Simulation summary

| Formula | Space group | Case | Functional | Remark | Result | experiment |
|---|---|---|---|---|---|---|
| GaAs0.1875P0.8125/GaAs on GaP0.875Sb0.125(110) | - | - | HSE06 with spin–orbit coupling | - | electron barrier from the first layer into the second -0.116 eV; hole barrier from the first layer into the second -0.531 eV; computed first layer's gap 2.09 eV; computed second layer's gap 1.45 eV | - |
| C14H12F12I2N2 | P-1, triclinic | - | r2SCAN+D3(BJ) | - | lattice constant a 5.148 Å; lattice constant b 9.672 Å; lattice constant c 10.36 Å; density 2.320 g/cm³; mean distance to the nearest neighbour 1.258 Å; shortest distance from I to its first shell of neighbours 2.170 Å | a = 5.241, b = 9.739, c = 10.387 Å (single crystal, 90 K, single-crystal XRD, on the paper's own axes) |
| LaZn3Ge | Cmcm | - | r²SCAN | - | mean interband ε2 from 800 to 2500 nm 28 | - |
| AlSe | C2/m | - | r2SCAN+rVV10 | - | energy above hull 71 meV/atom; cohesive energy 3.98 eV/atom; density 3.36 g/cm³ | - |
| BaPd2Zn9 | I41/amd, tetragonal | - | r²SCAN | - | volume 17 Å³ per atom | - |
| BaPtGe3 | I4mm, tetragonal | - | r²SCAN | - | phonon-limited resistivity at 300 K 21 μΩ cm | - |
| CrMoSe2S2 | P-6m2 | at 600 K | r2SCAN+rVV10 | - | lattice thermal conductivity 20 W/(m K); isotopically pure lattice thermal conductivity 22 W/(m K); lattice thermal conductivity in 100 nm grains 12 W/(m K); lattice thermal diffusivity 9.7 mm²/s; isochoric heat capacity 2.11 MJ/(m³ K); heat capacity weighted anharmonic linewidth percent of frequency 0.93 | - |
| ZrNI | P4/nmm | - | HSE06+D3(BJ) | - | lowest optical phonon at the zone centre (negative if imaginary) 34.30 cm⁻¹ | - |
| Ba2SnPbO6 | Fm-3m, cubic | - | GGA-PBEsol | - | volume 15 Å³ per atom | - |
| CaLaIn | P3m1, trigonal | - | r²SCAN | - | plasmonic quality −ε1/ε2 at 633 nm 0.20; sunlight absorbed by an opaque piece 44 %; daylight through a 10 nm film 30 %; width of hyperbolic range 0.00 eV; mean interband ε2 from 800 to 2500 nm 39 | - |
| Ca6Sb2AsP | P21/c | Li on Ca's site, site 4e at 0.37 0.05 0.25 | r2SCAN+rVV10 with HSE06 band edges | further charges may be stable | unpaired electrons (charge 0) 1; unpaired electrons (charge -1) 0.00 | - |
| Cs4Au6S5 | P31m | at 300 K | r2SCAN+rVV10 | - | lattice thermal conductivity 0.49 W/(m K); isotopically pure lattice thermal conductivity 0.49 W/(m K); lattice thermal conductivity in 100 nm grains 0.44 W/(m K); lattice thermal diffusivity 0.40 mm²/s; isochoric heat capacity 1.24 MJ/(m³ K); heat capacity weighted anharmonic linewidth percent of frequency 3.8 | - |
| Ga0.125Al0.875Sb/Al0.9375In0.0625Sb interface on a (001) Al0.6875Ga0.3125Sb substrate | - | - | HSE06 with spin–orbit coupling | - | electron barrier from the first layer into the second 0.004 eV; hole barrier from the first layer into the second 0.006 eV; computed first layer's gap 1.453 eV; computed second layer's gap 1.462 eV | - |
| CaScZn4 | Pmmm, orthorhombic | +2% equibiaxial strain in (001), other strain components zero | PET-MAD-S 1.6 (machine-learned potential) | - | lowest optical phonon at the zone centre (negative if imaginary) 83.11 cm⁻¹ | - |
| K(H2SO4)(HSO4) | P21/c | (010) surface, ending in O over half a plane of S2O4, H, H, O and HO | r²SCAN | - | filled surface states above valence top 0.32 eV; tensile surface stress averaged over directions 0.2 N/m | - |
| Ra2NpS6 | P42/nmc, tetragonal | - | r2SCAN+rVV10 | - | field gradient Vzz (Ra) 15.4 ×10²¹ V/m²; field gradient's asymmetry (Ra) 0.28 | - |
| SrPdZn6 | P4/mmm, tetragonal | - | r²SCAN | - | field gradient Vzz (Sr) 1.86 ×10²¹ V/m²; field gradient's asymmetry (Sr) 0.00; quadrupole coupling size (Sr) 13.7 MHz; highest NQR line (Sr) 2.29 MHz; field gradient Vzz (Pd) 1.41 ×10²¹ V/m²; field gradient's asymmetry (Pd) 0.00 | - |
| Ba2NF | P-3m1, trigonal | - | r²SCAN | - | electron mass (in the ab plane) 0.70 m_e; electron mass (along c) 0.66 m_e | - |
| Sc6ZnSb2 | P-62m | - | r²SCAN | - | interband ε2 (3 eV) 10; interband ε2 (5 eV) 7.0 | - |
| PdAg3 | I4/mmm | - | r²SCAN | - | nearest neighbours (Ag–Ag) 2.85 Å; nearest neighbours (Pd–Ag) 2.85 Å | - |
| Ag5SbS6 | C2/m | - | r²SCAN | - | wavelength (dip in reflectance) 550 nm; reflectance (dip in reflectance) 20 % | - |
| BiInS3 | Pnma, orthorhombic | free carriers (electrons) | r2SCAN with spin–orbit coupling | - | Seebeck coefficient at 300 K (doping 1e+18 per cm³) -429 μV/K; Seebeck coefficient at 300 K (doping 1e+19 per cm³) -237 μV/K; Seebeck coefficient at 300 K (doping 1e+20 per cm³) -85 μV/K; Seebeck coefficient at 300 K (doping 1e+21 per cm³) -20 μV/K | - |
| Na4OBr2 | I4/mmm | - | r²SCAN | - | distance to the next valence band 0.00 eV | - |
| L12 PdCu3 | Pm-3m, cubic | - | LDA (VWN) | - | density of states within about 0.2 eV of the Fermi level 0.393 states/eV per atom; mean Fermi velocity 6.784 10⁵ m/s | - |